Computed values

1. In3 Mg1 (space group No. 221): r2SCAN computed band gap Eg 0.00 eV
2. Cd1 Te1 (space group No. 181), Y-on-Cd substitution: r2SCAN+rVV10 with HSE06 band edges transition level ε(+/0) measured from the VBM 0.92 eV, transition level ε(+/0) measured down from the CBM 0.00 eV
3. Al1 Ga1 P2(001) slab (space group No. 10), d_slab = 6.5 Å: PBEsol+D3(BJ)+SOC CBM depth below vacuum 3.36 eV
4. SmRhIn (space group P-62m): r2SCAN avg. Bader vol. (Sm) 18.9 Å3, avg. Bader vol. (Rh) 24.6 Å3, avg. Bader vol. (In) 22.0 Å3
5. Cu1 Pd2 Ti1 (space group No. 139), at the lattice parameters of HfPd₂Cu: PBEsol electronic DOS in a window of about ±0.2 eV centered on the Fermi energy 0.510 states/eV per atom, average Fermi velocity 3.882 10⁵ m/s, Drude plasma energy ħω_p averaged over directions 3.966 eV, Drude ħω_p (ab-plane component) 3.718 eV, direction-averaged ρλ 13.83 10⁻¹⁶ Ω m², basal-plane ρλ 16.10 10⁻¹⁶ Ω m²
6. CuCoGaO4 (space group Imma): r2SCAN average cobalt spin moment with its induced spin polarisation included 2.92 μB
7. Ca2 O8 V3 (space group No. 12): LDA electronic DOS in a window of about ±0.4 eV centered on the Fermi energy 0.439 states/eV per atom, DOS spin polarization near EF 94.49 %, maximum atom-resolved spin moment 1.077 μB
8. Sr1 Zn2 (space group No. 191): r2SCAN EFG tensor eigenvalue Vzz for Sr -2.46 ×10²¹ V/m², EFG asymmetry parameter η at the Sr site 0.00, size of the Sr NMR quadrupolar coupling CQ 18.1 MHz, maximum strontium nuclear quadrupole resonance (NQR) frequency 3.02 MHz, EFG tensor eigenvalue Vzz for Zn 6.82 ×10²¹ V/m², EFG asymmetry parameter η at the Zn site 0.00
9. B4 Ba1 C4 Ca1 (space group No. 13): r2SCAN net spin moment 0.00 Bohr magnetons per atom
10. Ag2 Cd1 S3 Si1 Te1 (space group No. 8): r2SCAN mean energy of the filled tellurium 5s states measured from the valence band edge -11.16 eV, per-atom electron population of the occupied Te(5p) states 4.7, mean energy of the filled tellurium 5p states measured from the valence band edge -2.46 eV, per-atom electron population of the occupied S(3p) states 4.9, mean energy of the filled sulfur 3p states measured from the valence band edge -3.59 eV
11. Al4 O7 Sr1 (space group No. 15), N-on-O substitution, 8f site at (0.19, 0.45, 0.1): r2SCAN with HSE06 band edges 0–0 transition energy for electron capture starting from charge state 0 3.33 eV, reorganisation energy λ for electron capture by a centre of charge 0 1.49 eV, average phonon energy ⟨ħω⟩ for electron trapping at a defect of charge 0 72 meV, classical NMP barrier (e⁻ capture, initial charge state 0) 0.57 eV, vertical emission energy for radiative electron capture by the 0 state 1.85 eV, full width at half maximum of the emission band at 300 K for electron capture at charge 0 0.82 eV
12. In1 Ni1 Pd6 (space group No. 123): r2SCAN net spin moment 0.24 Bohr magnetons per atom
13. cubic ZrOS, interstitial Zr: r2SCAN with HSE06 band edges transition level ε(4+/3+) measured from the VBM 0.86 eV, transition level ε(4+/3+) measured down from the CBM 2.68 eV, transition level ε(3+/2+) measured from the VBM 1.74 eV, transition level ε(3+/2+) measured down from the CBM 1.80 eV, transition level ε(2+/+) measured from the VBM 2.56 eV, transition level ε(2+/+) measured down from the CBM 0.99 eV
14. Al1 As1 Li4 O6 (space group No. 5): r2SCAN + spin-orbit coupling SOC-corrected r2SCAN band gap 4.97 eV
15. Hg1 Mg3 S4 (space group No. 31): r2SCAN + spin-orbit coupling magnitude of the valence-band spin splitting 0.00 meV, conduction-band spin splitting 0.00 meV
16. 6H-SrMnO₃: r2SCAN+U shifted to the HSE06 gap n∞ 2.38, high-frequency dielectric constant 5.65, refractive index at a wavelength of 589 nm 2.54, static electronic birefringence 0.087, birefringence at 589 nm 0.110, constringence 10 [lab value: SrMnO3 (cubic perovskite, Pm-3m): electronic permittivity 7.6 (ceramic, 300 K, infrared reflectivity above the phonon frequencies)]
17. Mn3 Si1 (space group No. 225), Si 2p photoelectron line, reference: silicon, in space group 227: r2SCAN binding energy with respect to EF 99.20 eV, chemical shift of the core level 0.41 eV, core-level binding energy shift due to initial-state effects 0.49 eV, core-level shift due to final-state effects -0.08 eV
18. LiTbO2 (space group Pnma), (001) surface, ending in Li over half a plane of O, O and Tb, from the bulk band edges: r2SCAN (remark: 4f levels left out) CBM depth below vacuum -0.03 eV
19. C11b Ti₂Pd: r2SCAN computed band gap Eg 0.00 eV
20. rhombohedral LaAlO₃(101̄4) on a Ga₂AsP(112) [zincblende (110)] substrate: r2SCAN+rVV10 with HSE06 band edges valence-band edge of LaAlO₃ above that of Ga₂AsP -3.84 eV, conduction-band edge of LaAlO₃ above that of Ga₂AsP -0.354 eV
21. Rh2CuAl3 (space group Cmmm): r2SCAN free-carrier plasma energy without interband screening 5.60 eV, minimum principal-axis bare plasma energy ħω_p,min 4.76 eV, lowest volume plasmon energy Ep 19.51 eV, Q_LSP (−ε′/ε″) at 633 nm 0.40, solar absorptivity of the opaque material 39 %, visible light transmittance of a 10 nm film 43 %
22. As4 Ge1 Si1 Zn2 (space group No. 82), positive charge carriers (holes): r2SCAN + spin-orbit coupling (remark: The undoped crystal's own electrons and holes change the coefficient by 10 μV/K or more up to 10¹⁸ per cm³ at 900 K, and the second set's often at heavier doping and lower temperature too. Those values hang on the gap, and on giving electrons and holes the same relaxation time. r2SCAN usually makes a gap too narrow. HSE06 gives these bands a gap of 1.34 eV) thermoelectric power at 300 K and a carrier density of 1e+18 cm⁻³ 420 uV/K, thermoelectric power at 300 K and a carrier density of 1e+19 cm⁻³ 242 uV/K, thermoelectric power at 300 K and a carrier density of 1e+20 cm⁻³ 109 uV/K, thermoelectric power at 300 K and a carrier density of 1e+21 cm⁻³ 41 uV/K
23. zinc-blende GaN (space group No. 216), Si-on-Ga substitution: HSE06 (remark: further charges may be stable) transition level ε(+/0) measured from the VBM 2.98 eV, transition level ε(+/0) measured down from the CBM 0.03 eV [lab value: GaN (P63mc): defect level below the conduction band 30 meV, or 0.03 eV (for Si, shallow donor, Ga site, approximate); GaN (wurtzite, P63mc): defect level below the conduction band 30.4 meV (for Si, donor, Ga site, corrected for nonlinear low-field behaviour, magneto-optical infrared absorption)]
24. Cl8 Cs1 Cu2 Os1 (space group No. 12): HSE06 computed smallest direct gap 0.61 eV